* BaAu3Ga2 in P6/mmm: r2SCAN meta-GGA lattice constant a 6.221 Å, lattice constant c 3.901 Å
* rock-salt ScP in Fm-3m: r2SCAN meta-GGA lattice constant a 5.324 Å, density 3.341 g/cm³, mean distance to the nearest neighbour 2.662 Å, mean distance from Sc to its 6 nearest neighbours 2.662 Å [lab value: a = 5.309 Å (NaCl type, 298 K), density 3.365 g/cm³ (NaCl type, powder, x-ray density)]
* ZnO: DFT (PBEsol) lattice constant a 3.230 Å, lattice constant c 5.213 Å [lab value: a = 3.25, c = 5.206 Å]
* SiHF3 in P63, pressure: 2 GPa: HSE06+D3 lattice constant a 5.849 Å, lattice constant c 4.414 Å, density 2.187 g/cm³, mean distance to the nearest neighbour 1.523 Å, mean distance from the F site to its first shell of neighbours 1.579 Å
* Ti4MoWAl6 in C2/m, uniaxial [010] strain of +1.6%: r2SCAN meta-GGA lattice constant a 8.143 Å, lattice constant b 8.543 Å, lattice constant c 5.786 Å, density 5.580 g/cm³, mean distance to the nearest neighbour 2.689 Å, shortest distance from W to its first shell of neighbours 2.679 Å
* A15 Nb3Al: rev-vdW-DF2 lattice constant a 5.170 Å [lab value: a = 5.184 Å (Cr3Si type)]
* PtHg2 in P4/mmm: revTPSS lattice constant a 4.727 Å, lattice constant c 2.930 Å [lab value: a = 4.675, c = 2.918 Å (PtHg2 type, tetragonal)]
* stannite-type Cu2ZnGeSe4: r2SCAN meta-GGA lattice constant a 5.583 Å, lattice constant c 11.201 Å [lab value: a = 5.61, c = 11.047 Å (stannite, 300 K)]
* Sr3BPO3 in P63/mmc: r2SCAN meta-GGA lattice constant a 5.262 Å, lattice constant c 12.74 Å, density 3.833 g/cm³, mean distance to the nearest neighbour 2.047 Å [lab value: a = 5.259, c = 12.706 Å (diffraction)]
* Sr2Cu3InGe4 in P-4m2, substitutional mercury impurity at the indium site (Hg_In), 1 out of 4: r2SCAN meta-GGA lattice constant a 4.286 Å, lattice constant c 10.72 Å, mean distance from the doped site to its 8 nearest neighbours 2.856 Å, change in volume per atom -0.174 %
* La2Cu4Zn3Ga in P-4m2: r2SCAN meta-GGA lattice constant a 4.362 Å, lattice constant c 9.544 Å
* Ag2MnSnS4 in I-42m, substitutional cobalt impurity at the silver site (Co_Ag), 1 out of 8: r2SCAN meta-GGA lattice constant a 5.621 Å, lattice constant c 11.75 Å, mean distance from the doped site to its 4 nearest neighbours 2.310 Å, change in volume per atom -1.583 %
* C7H6Cl4N2O2 in Cc: HSE06+D3 lattice constant a 5.645 Å, lattice constant b 17.64 Å, lattice constant c 11.31 Å, density 1.726 g/cm³, mean distance to the nearest neighbour 1.267 Å, β of the conventional cell 93.82 °
* Cs2K2OsO4 in C2/m: HSE06 hybrid DFT lattice constant a 9.488 Å, lattice constant b 6.460 Å, lattice constant c 6.798 Å, density 4.920 g/cm³, mean distance to the nearest neighbour 2.318 Å, β of the conventional cell 104.3 °
* CuO in P42/mmc, substitutional palladium impurity at the copper site (Pd_Cu), 1 out of 16: r2SCAN meta-GGA lattice constant a 2.906 Å, lattice constant c 5.135 Å, mean distance from the doped site to its 4 nearest neighbours 2.028 Å, change in volume per atom 1.005 %
* Ba2AgCd4Al3 in P-4m2: r2SCAN meta-GGA lattice constant a 4.846 Å, lattice constant c 11.12 Å, density 5.806 g/cm³, mean distance to the nearest neighbour 2.950 Å